First-principles data

AlCr5S8 (#216) (at T = 300 K) was studied in r2SCAN meta-GGA, where its cubic forces at classical thermal displacements percent of harmonic equals 17, its four phonon percent of heat carrying phonons scattering equals 3 and its tunnelling percent of conductivity equals 1.

AgSbS2 (#62) (at T = 300 K) was studied in r²SCAN+rVV10, where its lattice thermal conductivity within one 100 nm grain (a) equals 0.48 W/(m K), its lattice thermal conductivity within one 100 nm grain (b) equals 1.2 W/(m K) and its lattice thermal conductivity within one 100 nm grain (c) equals 0.47 W/(m K).

Within r²SCAN+U, spinel CoMn2O4 is found to have a rms displacement at 298 K (Co, c) of 0.074 Å, a rms displacement at 298 K (Co, perpendicular to c) of 0.072 Å, a rms displacement at 298 K (Mn, c) of 0.076 Å, a rms displacement at 298 K (Mn, perpendicular to c) of 0.062 Å, a rms displacement at 298 K (O, c) of 0.084 Å and a rms displacement at 298 K (O, perpendicular to c) of 0.071 Å.

CsRb2PuCl5 (#71) was studied in r²SCAN+rVV10, where its sizes of spin moments (with spin-orbit coupling, Pu) equals 5.11 μB and its net spin moment (with spin-orbit coupling) equals 5.84 μB per formula unit.

AgRh2S4 (#227) was studied in r2SCAN meta-GGA, where its highest NQR line (S) equals 0.372 MHz.

Al on Hf's site in Ca3HfZr2N6 (C2/m) was studied in r²SCAN with HSE06 band edges, where its transition level above valence band (+3/-1) equals 0.24 eV and its transition level below conduction band (+3/-1) equals 1.17 eV.

Within r2SCAN meta-GGA, Ti2CoNi (I4/mmm) is found to have a lowest optical phonon at the zone centre (negative if imaginary) of -76.65 cm⁻¹.

FeCu2Al7 (P4/mnc) was studied in r2SCAN meta-GGA, where its resistivity times mean free path along worst axis equals 33.7 ×10⁻¹⁶ Ω m².

Within r2SCAN meta-GGA, Ca3NTe (#221) is found to have a unscreened plasma energy of free electrons of 3.61 eV, a lowest plasmon of 10.47 eV, a sunlight absorbed by an opaque piece of 62 %, a daylight through a 10 nm film of 87 % and a mean interband ε2 from 800 to 2500 nm of 7.8.

K2AgSbO4 (I-4) (-1% biaxial strain in the (001) plane) was studied in r2SCAN meta-GGA, where its lowest optical phonon at the zone centre (negative if imaginary) equals -32.74 cm⁻¹.

Fm-3m PtIn2(111) on Fm-3m BaF2(111) was studied in r²SCAN+rVV10, where its shortest distance across equals 2.37 Å and its interface dipole equals 1.53 eV.

BaAcO2Br (#107) was studied in r²SCAN+rVV10, where its field gradient Vzz (O) equals -1.00 ×10²¹ V/m², its field gradient's asymmetry (O) equals 0.77, its quadrupole coupling size (O) equals 0.618 MHz, its highest NQR line (O) equals 0.170 MHz, its field gradient Vzz (Br) equals -4.18 ×10²¹ V/m² and its field gradient's asymmetry (Br) equals 0.00.

Within HSE06 hybrid DFT, a (001)-oriented surface of bonaccordite (Ni2FeO2(BO3)) (outermost layer half a plane of Ni3O4, subsurface NiFe2O6B2, from the bulk band edges) is found to have a surface ionization energy of 6.53 eV.

Ho2Be2GeO7 melilite was studied in r2SCAN meta-GGA, where its nearest neighbours (Be–O) equals 1.56 Å, its nearest neighbours (Ge–O) equals 1.74 Å and its nearest neighbours (Ho–O) equals 2.24 Å.

Within r²SCAN+rVV10, amorphous Al-Ta-Te-O (cation ratio Al:Ta:Te = 32:7:61) (remark: a learned potential made the glass; this method failed its lab check; its conductivities tend to be low) is found to have a Allen-Feldman thermal conductivity at 300 K of 0.551 W/(m K) and a thermal diffusivity at 300 K of 0.266 mm²/s.

Within r²SCAN+rVV10 shifted to the HSE06 gap, Gd7RuI12 (#148) is found to have a refractive index at 589 nm (across c) of 2.49 and a refractive index at 589 nm (along c) of 2.19.

TlMg(SO4)2 (#148) was studied in HSE06 hybrid DFT, where its theoretical band gap equals 0.87 eV.

YGaCO (#166) (uniaxial [1-100] strain of -4.5%, laterally clamped) was studied in DFT (PBEsol), where its lowest optical phonon at the zone centre (negative if imaginary) equals 85.13 cm⁻¹, its mean electronic relative permittivity equals 8.283 and its long-wavelength refractive index (mean over directions) equals 2.878.

Within r²SCAN+rVV10, a (110)-oriented surface of stannite Cu2CdSiTe4 (outermost layer Te, subsurface 2 Cu) is found to have a work function of 5.28 eV.

Within r²SCAN+rVV10, LiSr4CuO4(CO3)2 (I-42m) is found to have a density of 4.58 g/cm³, an energy above competing phases of -21 meV/atom and a cohesive energy of 5.59 eV/atom.

When Ni2In (P63/mmc) is measured, the volume is 13.56 Å³/atom (diffraction). Within WC, Ni2In (#227) is found to have a volume of 13.5 Å³/atom.

Be2(BO3)(NO3) (#1) was studied in r2SCAN meta-GGA, where its density equals 2.16 g/cm³, its energy above competing phases equals -44 meV/atom and its cohesive energy equals 5.51 eV/atom.

Within r2SCAN meta-GGA, Ti4ON (I41md) is found to have a density of 5.01 g/cm³, an energy above competing phases of 23 meV/atom, a cohesive energy of 6.09 eV/atom and a states at Fermi level of 0.44 per eV per atom.

Within DFT (PBEsol), IrGe (P63/mmc) (remark: without LO-TO splitting) is found to have a top optical phonon of 218 cm-1.